Computed values

compound, space group, method, remark, estimated position of the lowest-energy 4f–5d absorption of trivalent cerium [eV]
tetragonal LaOI, No. 139, "PBEsol ΔSCF, scaled to measurement", -, 3.30
thortveitite-type Ca₂As₂O₇, -, "r2SCAN+U ΔSCF, scaled to measurement", in a strongly distorted host, 3.75
tetragonal LiBaMgGaSiN₄, No. 88, "r2SCAN+U ΔSCF, scaled to measurement", -, 2.46
monoclinic Li₄Sr₃Si₂N₆, No. 12, "PBEsol ΔSCF, scaled to measurement", -, 2.35
K3GdBr6, P21/c, "r2SCAN+U ΔSCF, scaled to measurement", -, 3.52
monoclinic LiSrCaZnPN₄, No. 4, "r2SCAN+U ΔSCF, scaled to measurement", in a strongly distorted host, 1.78
rhombohedral Sr₃YScO₆, No. 167, "PBEsol ΔSCF, scaled to measurement", -, 2.00